Simulation summary

1. ReB2-type ruthenium diboride (RuB2) (space group P6₃/mmc): PBEsol+DMFT coefficient of the T-linear term in the electronic heat capacity 3.018 mJ/(mol K²); vs lab value: RuB2 (Pmmn): Sommerfeld coefficient = 1.65 mJ/(mol K²) (from 0.085 to 3 K, from the heat capacity, on a polycrystal)
2. monoclinic S₂Se₂VW (space group Cm): PBEsol+DMFT coefficient of the T-linear term in the electronic heat capacity 8.418 mJ/(mol K²)
3. hexagonal CaRh₃Sn₂ (space group P6/mmm), constrained to the CaRh₃Ge₂ lattice: PBEsol+DMFT coefficient of the T-linear term in the electronic heat capacity 4.386 mJ/(mol K²)
4. tetragonal Ge₃NiSr (space group I4mm): PBEsol+DMFT coefficient of the T-linear term in the electronic heat capacity 4.550 mJ/(mol K²)
5. V4SeS7 (space group P3m1): PBEsol+DMFT coefficient of the T-linear term in the electronic heat capacity 36.96 mJ/(mol K²)
6. Mo (space group Im-3m), -0.8% biaxial strain in the (110) plane: PBEsol+DMFT coefficient of the T-linear term in the electronic heat capacity 1.522 mJ/(mol K²); vs lab value: unstrained Mo (Im-3m): Sommerfeld coefficient = 1.83 mJ/(mol K²)
7. tetragonal CoCuNi₆ (space group P4/mmm): PBEsol+DMFT coefficient of the T-linear term in the electronic heat capacity 193.20 mJ/(mol K²)
8. orthorhombic RhW (space group Amm2), constrained to the CrRh lattice: PBEsol+DMFT coefficient of the T-linear term in the electronic heat capacity 4.364 mJ/(mol K²)
9. hexagonal InNi₃ (space group P6₃/mmc), (101̄0) surface, slab thickness = 9.1 Å: PBEsol+DMFT coefficient of the T-linear term in the electronic heat capacity 34.228 mJ/(mol K²)
10. tetragonal FeGa₅Os₄ (space group P4/mmm), (110) in-plane biaxial strain of +1.6%: PBEsol+DMFT coefficient of the T-linear term in the electronic heat capacity 31.55 mJ/(mol K²)
11. RuCo2Ni2Al5 (space group Amm2): PBEsol+DMFT coefficient of the T-linear term in the electronic heat capacity 17.77 mJ/(mol K²)
12. BaSrNb2O6 (space group Fm-3m), at 10 GPa: PBEsol+DMFT coefficient of the T-linear term in the electronic heat capacity 7.49 mJ/(mol K²)
13. monoclinic NbS₂Se₂Sn (space group C2/m): PBEsol+DMFT (remark: doubtful: differences from other cells or methods may come from unequal k-meshes, smearings or other settings) coefficient of the T-linear term in the electronic heat capacity 7.374 mJ/(mol K²)
14. rhombohedral NiPt (space group R3̄m), (112̄0) plane strained biaxially by +1%, remaining dimensions unchanged: PBEsol+DMFT coefficient of the T-linear term in the electronic heat capacity 25.70 mJ/(mol K²); vs lab value: unstrained Pt0.5Ni0.5 (alloy, disordered fcc, Fm-3m): Sommerfeld coefficient = 12.81 mJ/(mol K²) (polycrystal, disordered, low-temperature specific heat)
15. NbCo6Ag5 (space group Cmmm): PBEsol+DMFT coefficient of the T-linear term in the electronic heat capacity 216.5 mJ/(mol K²)
16. tetragonal AlGaLi₄Rh₂ (space group P4̄m2): PBEsol+DMFT coefficient of the T-linear term in the electronic heat capacity 6.280 mJ/(mol K²)